Experimental results

Researchers measured Sm2Co7B3 (P6/mmm, 24 atoms per cell, diffraction) and found that its unit cell volume is 288.6 Å³, or 12.03 Å³ per atom.

Researchers measured LiLuO2 (tetragonal, I41/amd, 16 atoms per cell, powder) and found that its unit cell volume is 189.1 Å³, or 11.82 Å³ per atom.

When Pd4Se (tetragonal, P-421c, 10 atoms per cell) is measured, the unit cell volume is 154.6 Å³, or 15.46 Å³ per atom.

When La2Sb (I4/mmm, Z = 4, diffraction) is measured, the unit cell volume is 387.8 Å³, or 32.32 Å³ per atom.

Researchers measured Na2BeSi2O6 (Fdd2, 264 atoms per cell, diffraction) and found that its unit cell volume is 3080 Å³, or 11.67 Å³ per atom.

When PbTe (fcc, Fm-3m, Z = 4, 298 K) is measured, the unit cell volume is 268.8 Å³, or 33.60 Å³ per atom.

Researchers measured FeSi2 (α, P4/mmm, Z = 1) and found that its unit cell volume is 37.46 Å³, or 12.49 Å³ per atom.

When CuSeO3 (P-1, 30 atoms per cell, diffraction) is measured, the unit cell volume is 396 Å³, or 13.20 Å³ per atom.

When LaPt3 (Pm-3m, 4 atoms per cell, diffraction) is measured, the unit cell volume is 67.64 Å³, or 16.91 Å³ per atom.

Researchers measured Ti3AlC2 (P63/mmc, 12 atoms per cell) and found that its unit cell volume is 152.2 Å³, or 12.68 Å³ per atom.

When CaRuO3 (Pnma, 20 atoms per cell, powder X-ray diffraction) is measured, the unit cell volume is 227.2 Å³, or 11.36 Å³ per atom.

Researchers measured Pb3SeO5 (Cmc21, Z = 4, diffraction) and found that its unit cell volume is 652 Å³, or 18.11 Å³ per atom.

Researchers measured NaCl (Fm-3m, 8 atoms per cell, diffraction) and found that its unit cell volume is 179.5 Å³, or 22.43 Å³ per atom.

Researchers measured CoGe (B20 (FeSi type), P213, 8 atoms per cell, X-ray powder diffraction) and found that its unit cell volume is 99.32 Å³, or 12.41 Å³ per atom.

Researchers measured Sc (P63/mmc, 2 atoms per cell, diffraction) and found that its unit cell volume is 49.63 Å³, or 24.81 Å³ per atom.

Researchers measured FeH8C6N4O3 (P-1, Z = 2, 110 K, diffraction) and found that its unit cell volume is 481.9 Å³, or 10.95 Å³ per atom.